Calculated properties

[r2SCAN+U] UCs₃Br₂Cl₆ (C2/m): formation energy relative to the convex hull = 74 meV per atom, calculated density = 3.43 g cm⁻³
[r2SCAN+rVV10] C₉H₇AgN₂ (P2₁): formation energy relative to the convex hull = 214 meV per atom, cohesive energy (E_coh) = 5.14 eV atom⁻¹, calculated density = 2.12 g cm⁻³
[HSE06 hybrid DFT] ZnCaGe (P6₃/mmc): enthalpy of formation = -0.6 eV atom⁻¹
[r2SCAN meta-GGA] TiSi₂ on an AlGaN₂(0001) substrate: energy per unit interface area = 1.30 J/m^2
[isotropic Eliashberg theory in r2SCAN] Pt₂LaB₂C (I4/mmm): superconducting critical temperature Tc from the isotropic Eliashberg equations = 9.7 K [experiment: superconducting temperature = 10.5 K]
[r2SCAN meta-GGA] Fe3Ni (P2/m): shear elastic modulus = 82.0 GPa, elastic modulus (E) = 215 GPa, transverse contraction ratio = 0.31, calculated density = 8.16 g cm⁻³, K = 187 GPa, AU = 1.3
[rVV10] C₇H₅P (Pc) (remark: doubtful): hole eff. mass (directional harmonic avg.) = 2.526 m_0
[PBEsol+D3(BJ)] Al₃PAsSb (P3m1): electron band mass = 0.32 m_0
[r2SCAN meta-GGA] Ag₃Li₁₃ (Amm2): incompressibility = 20 GPa
[MACE-MPA-0 (machine-learned potential)] Zr4TiNb3Ge4 (I-42m): transverse sound velocity vt of the polycrystalline aggregate = 3.095 km/s, ΘD (elastic) = 388.0 K
[r2SCAN meta-GGA] CuHfGe₂ (P4/nmm): r2SCAN work of adhesion to Zn(0001) = 1.45 J/m^2, adhesion-to-cohesion ratio for contact with zinc (0001) at the r²SCAN level = 1.861
[r2SCAN with HSE06 band edges] ZnSrPF (P4/nmm), carbon substituting for phosphorus (remark: further charges may be stable): unpaired electron number in the q = 0 state = 1, unpaired electron number in the q = -1 state = 0.00
[r2SCAN+rVV10] BaSrAu2As2 (P-3m1): cell volume per atom = 26 A^3/atom
[r2SCAN+U] CoCuRb₂Cl₆ (C2/m): ⟨q_Bader⟩(Rb) = 0.88 e, ⟨q_Bader⟩(Cu) = 1.01 e, ⟨q_Bader⟩(Co) = 1.27 e, ⟨q_Bader⟩(Cl) = -0.67 e
[r2SCAN with HSE06 band edges] Ca₄CN₄ (Pnma), lithium substituting for calcium, 4c site at fractional coordinates (0.11, 0.25, 0.17), growth optimized for forming this defect: formation energy for EF in the middle of the band gap = 0.84 eV
[HSEsol] SnCu₄Au (F4̄3m): lowest Γ-point phonon frequency excluding acoustic modes (imaginary reported as negative) = 54.35 cm-1
[r2SCAN+rVV10] monoclinic As₂Te₃(201) deposited on monoclinic XeF₃(010): interfacial work of separation = 0.17 J/m^2, minimum interfacial distance = 3.08 Å, interfacial dipole = -0.26 eV
[GGA-PBEsol] NiPt₂Fe, (100) thin film, approximately 9 Å thick: unit-cell edge length a = 3.724 Å, lattice parameter b = 7.618 Å, mean NN distance = 2.565 Å, thickness d from the bottommost to the topmost atom = 7.434 Å
[r2SCAN+U+rVV10 shifted to the HSE06 gap] CrGdCl₆ (C2): energy at which direct absorption first reaches 1 per micrometre = 4.28 eV, calculated absorption onset relative to the band gap = 0.26 eV, energy at which direct absorption first reaches 10 per micrometre = 4.72 eV, direct absorption coefficient at 589 nm = 0.00 per μm, maximum theoretical PV efficiency for a 0.5-micrometer-thick absorber (direct absorption only) = 0.0 %
[HSE06 + spin-orbit coupling] In₂Ca₄N (I4₁/amd), holes: Seebeck coefficient at 300 K and a carrier concentration of 1e+18 cm⁻³ = 6 μV/K, Seebeck coefficient at 300 K and a carrier concentration of 1e+19 cm⁻³ = 6 μV/K, Seebeck coefficient at 300 K and a carrier concentration of 1e+20 cm⁻³ = 6 μV/K, Seebeck coefficient at 300 K and a carrier concentration of 1e+21 cm⁻³ = 10 μV/K
[r2SCAN+rVV10 with HSE06 band edges] Fd-3m Si(111) on P63/mmc K3P(10-10): valence-band edge of Si above that of K₃P = 0.0323 eV, conduction-band edge of Si above that of K₃P = 0.275 eV
[r2SCAN meta-GGA] Al₂InAu₃Pd₃ (P6̄2m): Pd-4d N(EF) per eV per Pd atom = 0.16, Au-5d N(EF) per eV per Au atom = 0.050, In-5s N(EF) per eV per In atom = 0.063, In-5p N(EF) per eV per In atom = 0.21, Al-3p N(EF) per eV per Al atom = 0.29
[HSE06 hybrid DFT] Al₃Rh₂Ti(110) surface (P4/mmm), 4.2 Å thick (remark: doubtful: it includes the strain energy of another functional's geometry): E_surf = 2.0 J/m^2
[HSE06 hybrid DFT] Pr₂B₄O₈ICl (P1̄) (remark: 4f levels left out): calculated direct band gap = 3.94 eV
[r2SCAN meta-GGA] V2CoNi (P4/mmm): elastic modulus c11 = 336 GPa, elastic modulus c12 = 107 GPa, elastic modulus c13 = 158 GPa, elastic modulus c33 = 361 GPa, elastic modulus c44 = 131 GPa, elastic modulus c66 = 23.0 GPa
[r2SCAN meta-GGA] NbDyO₄ (C2/c): max. atomic spin moment ms = 4.926 μB
[r2SCAN + spin-orbit coupling] ZrMgN₂ (I4₁/amd), holes (remark: The undoped crystal's own electrons and holes change the coefficient by 10 μV/K or more up to 10¹⁸ per cm³ at 900 K, and the second set's often at heavier doping and lower temperature too. Those values hang on the gap, and on giving electrons and holes the same relaxation time. r2SCAN usually makes a gap too narrow. HSE06 gives these bands a gap of 1.57 eV): Seebeck coefficient at 900 K and a carrier concentration of 1e+18 cm⁻³ = 631 μV/K, Seebeck coefficient at 900 K and a carrier concentration of 1e+19 cm⁻³ = 508 μV/K, Seebeck coefficient at 900 K and a carrier concentration of 1e+20 cm⁻³ = 316 μV/K, Seebeck coefficient at 900 K and a carrier concentration of 1e+21 cm⁻³ = 152 μV/K
[MS-PBEl] MgSrBa₂O (P4/mmm), yttrium substituting for barium, 1 out of 12 (remark: doubtful: it includes the strain energy of another functional's geometry): substitutional energy = -0.3 eV
[r2SCAN meta-GGA] AlFe₄W (F4̄3m): CIE L* = 81, redness (a*) = 0.00, color parameter b* = -2, chroma in the CIE L*a*b* colour space = 2
[r2SCAN+U+rVV10] FeMnCl₆ (C2/m): electron effective mass m* (in-plane) = 1.8 m_0, DOS effective mass md* of the conduction band = 3.2 m_0, conduction-band effective DOS at 300 K = 1.4e+20 cm^-3, energy difference from the first conduction band to the next with the same spin = 1.18 eV, energy distance to the bottom of the conduction band of opposite spin = 2.39 eV, hole effective mass mp* = 1.5 m_0
[r2SCAN meta-GGA] ZrCo3Si2 (P6/mmm): ρλ along the worst axis = 25.2 ×10⁻¹⁶ Ω m²
[r2SCAN meta-GGA] Ir₄Mg₈B (Fd3̄m): abs. cross section per particle volume (small sphere in water, 400–700 nm) = 17 μm²/μm³, abs. cross section per particle volume (small sphere in water, 700–1350 nm) = 5.7 μm²/μm³